Compound	Space group	System	experimental value	Functional	Remark	Result
CsRbH2S2	Pm	+0.75% biaxial strain in the (100) plane	-	GGA-PBEsol	-	lowest optical phonon frequency at Γ (imaginary shown as negative) 21.54 cm-1
BaSrCaMoO6	F-43m	-	-	GGA-PBEsol	-	lowest optical phonon frequency at Γ (imaginary shown as negative) -161.6 cm-1; mean high-frequency relative permittivity 4.838; isotropically averaged refractive index n(λ → ∞) 2.199; birefringence n∥ − n⊥ relative to the optic axis 0.000
InAl3N3As	R3m	biaxially strained by +1.5% in the (0001) plane, cell otherwise fixed	-	GGA-PBEsol	-	lowest optical phonon frequency at Γ (imaginary shown as negative) 73.21 cm-1
wurtzite-derived Zn3MoN4	-	-	-	r2SCAN meta-GGA	-	lowest optical phonon frequency at Γ (imaginary shown as negative) 108.4 cm-1
LaAlO3	Imma	-	LaAlO3 (R-3c): refractive index = 2 (at 1240 nm, spectroscopic ellipsometry); LaAlO3 (perovskite, R-3c): electronic permittivity = 4.51 (single crystal, FTIR reflectivity with factorized TO-LO fit)	r2SCAN meta-GGA	-	lowest optical phonon frequency at Γ (imaginary shown as negative) 17.92 cm-1; mean high-frequency relative permittivity 4.398; isotropically averaged refractive index n(λ → ∞) 2.097
CdIn2PbO6	R3	-	-	r2SCAN meta-GGA	-	lowest optical phonon frequency at Γ (imaginary shown as negative) 101.1 cm-1
Ti3Mo2Rh	P4/mmm	-	-	PET-OMat-S (machine-learned potential)	-	lowest optical phonon frequency at Γ (imaginary shown as negative) 72.12 cm-1
FrBiCl6	R-3	-	-	GGA-PBEsol	-	lowest optical phonon frequency at Γ (imaginary shown as negative) 31.15 cm-1
antiperovskite Ca3SnO	-	-	-	HSE06 hybrid DFT	-	lowest optical phonon frequency at Γ (imaginary shown as negative) 114.0 cm-1
NiCr2SnO6	R3	-	-	GGA-PBEsol	-	lowest optical phonon frequency at Γ (imaginary shown as negative) 173.2 cm-1
CuCN	P6mm	in the AuCN lattice	-	rVV10	-	lowest optical phonon frequency at Γ (imaginary shown as negative) 228.2 cm-1
La3In2	Immm	biaxially strained by -3.6% in the (010) plane, cell otherwise fixed	-	PET-OMAD-S (machine-learned potential)	-	lowest optical phonon frequency at Γ (imaginary shown as negative) -33.29 cm-1
NaCuC2	P4/mmm	uniaxial strain ε = -1% along [100]	-	GGA-PBEsol	-	lowest optical phonon frequency at Γ (imaginary shown as negative) 93.76 cm-1
Sb2S2Se	R-3m	-	-	PET-MAD-S 1.6+D3(BJ) (machine-learned potential)	-	lowest optical phonon frequency at Γ (imaginary shown as negative) 56.89 cm-1
Mg2Zn5S7	R3m	in the Mg2Cd5S7 lattice	-	r2SCAN meta-GGA	-	lowest optical phonon frequency at Γ (imaginary shown as negative) 33.93 cm-1
CO2	Pnma	under 2 GPa	-	PET-OMAD-S+D3(BJ) (machine-learned potential)	-	lowest optical phonon frequency at Γ (imaginary shown as negative) 46.97 cm-1
HfNb3C4	Pm-3m	-	-	GGA-PBEsol	-	lowest optical phonon frequency at Γ (imaginary shown as negative) 185.2 cm-1
H2AlCl5	P1	-	-	PET-OMAD-S+D3(BJ) (machine-learned potential)	-	lowest optical phonon frequency at Γ (imaginary shown as negative) 49.10 cm-1
NbCu2	Immm	-	-	PET-OMat-S (machine-learned potential)	doubtful: it relaxed to a cell whose proportions differ from the given one's by over 8%	lowest optical phonon frequency at Γ (imaginary shown as negative) 149.2 cm-1
ordered Sc0.5In0.5N	R-3m	under 8 GPa	-	GGA-PBEsol	-	lowest optical phonon frequency at Γ (imaginary shown as negative) 149.1 cm-1; mean κ_lat (T = 300 K) 17.15 W/(m K); κph(300 K) perpendicular to the c axis 18.02 W/(m K); lattice thermal conductivity parallel to c (300 K) 15.41 W/(m K); orientation-averaged phonon thermal conductivity at room temperature for isotopically pure material 17.17 W/(m K)
Ge2SiC	P3m1	-	-	HSE06 hybrid DFT	-	lowest optical phonon frequency at Γ (imaginary shown as negative) 59.31 cm-1
ordered Cd0.6Hg0.4S0.8Te0.2	R3m	-	-	GGA-PBEsol	-	lowest optical phonon frequency at Γ (imaginary shown as negative) 17.08 cm-1
Nb2MoZn	P4/mmm	-	-	GGA-PBEsol	-	lowest optical phonon frequency at Γ (imaginary shown as negative) 139.6 cm-1
chalcopyrite CuInS2	I-42d	+3% biaxial strain in the (001) plane	-	SOGGA	-	lowest optical phonon frequency at Γ (imaginary shown as negative) 67.80 cm-1